Computed values

compound; space group; case; theory; result; measured
CoIr3; R-3m; -; r2SCAN meta-GGA; "electronic density of states N(EF) with SO coupling 0.94 per eV per atom; cohesive energy Ec including the spin-orbit interaction 5.92 eV atom⁻¹"; -
Sc3AgZn2; P4/mmm; -; r2SCAN meta-GGA; "lightness (L*) 74; redness (a*) 3; CIELAB b* 2; CIELAB chroma C* 4"; -
AgIn(SO4)2; C2/m; point defect H_i, Δμ at the growth limit of lowest defect ΔHf; r²SCAN with HSE06 band edges; formation energy with the Fermi level at midgap 1.26 eV; -
CoNiCuGa; F-43m; -; r2SCAN meta-GGA; "logarithmic derivative of the magnetic moment with respect to volume 1.37; hydrostatic bulk modulus 167 GPa"; -
YSbSe3; P21/m; at 300 K; r²SCAN+rVV10; "median vg (heat carriers, lowest-κ direction) 1.1 km/s; median lifetime of heat-carrying phonons along the direction of lowest thermal conductivity 74 ps"; -
InGa3N4; P-4m2; temperature: 300; r2SCAN meta-GGA; "κL along the highest-κ direction at 300 K (r2SCAN, BTE) 105.78 W/m-K; r2SCAN-BTE orientationally averaged lattice thermal conductivity at 300 K in the isotopically pure limit 105.94 W/m-K; four-phonon scattering fraction for heat-carrying modes at 300 K from the Boltzmann transport equation with r2SCAN 5.0 %; thermal-conductivity-weighted median phonon mean free path at 300 K from r2SCAN BTE calculations 161.4 nm; r2SCAN-BTE κl ∥ a at 300 K 105.78 W/m-K; lattice thermal conductivity along the b axis at 300 K (BTE, r2SCAN) 105.78 W/m-K"; In0.25Ga0.75N (alloy, P63mc): thermal conductivity 2.8 W/(m K) (film, 608 nm, 295 K, time-domain thermoreflectance)
TmNi4Cd; F-43m; -; r2SCAN meta-GGA; "photon-energy span of the hyperbolic band 0.00 eV; chroma in the L*a*b* color space 14; lightness in CIE L*a*b* colour space 83; a* 0.00; b* 14; smallest principal plasma frequency ħω_p 3.76 eV"; -
Bi2ZnPdO6; R3; -; r2SCAN meta-GGA; "B/G ratio 3.11; longitudinal sound velocity vL 4.28 km/s; transverse wave speed cT 2.03 km/s; mean sound velocity vm 2.29 km/s; θD 292 K; κph,min 0.86 W/m-K"; -